Simulation summary

* Ti8Ru3Si5 (I422): r²SCAN (remark: the magnetic order is undecided) maximum local magnetic moment 0.11 μ_B, volume magnetization μ_0M 0.06 T, modulus of the electron spin polarization P(E_F) 16 %, energy of the lowest non-ferromagnetic order relative to the ferromagnetic state 2 meV per magnetic atom
* AlWO4 (#47): r²SCAN maximum local magnetic moment 0.20 μ_B, volume magnetization μ_0M 0.00 T, modulus of the electron spin polarization P(E_F) 0.0 %, energy of the lowest non-ferromagnetic order relative to the ferromagnetic state -18 meV per magnetic atom
* LiCoN (#51): r²SCAN+rVV10 maximum local magnetic moment 1.61 μ_B, volume magnetization μ_0M 0.00 T, modulus of the electron spin polarization P(E_F) 0.0 %, energy of the lowest non-ferromagnetic order relative to the ferromagnetic state -226 meV per magnetic atom
* SrU2S4 (#122): GGA-PBE maximum local magnetic moment 2.42 μ_B, volume magnetization μ_0M 0.46 T, modulus of the electron spin polarization P(E_F) 100 %, energy of the lowest non-ferromagnetic order relative to the ferromagnetic state 96 meV per magnetic atom
* KMnF3 (I4/mcm): r²SCAN maximum local magnetic moment 4.20 μ_B, volume magnetization μ_0M 0.00 T, energy of the lowest non-ferromagnetic order relative to the ferromagnetic state -48 meV per magnetic atom [experiment: KMnF3 (Pnma): ordered moment = 4.8 μB (for Mn, 10 K, neutron powder diffraction)]
* Ca2Fe3O8 (#1): r²SCAN+U maximum local magnetic moment 3.85 μ_B, volume magnetization μ_0M 0.00 T, energy of the lowest non-ferromagnetic order relative to the ferromagnetic state -45.4 meV per magnetic atom
* tapiolite-(Mn) (manganese tantalate): r²SCAN maximum local magnetic moment 4.13 μ_B, volume magnetization μ_0M 0.00 T, energy of the lowest non-ferromagnetic order relative to the ferromagnetic state -9 meV per magnetic atom
* Fe8Si3O16 (#6): r²SCAN+U maximum local magnetic moment 3.94 μ_B, volume magnetization μ_0M 1.09 T, energy of the lowest non-ferromagnetic order relative to the ferromagnetic state -84 meV per magnetic atom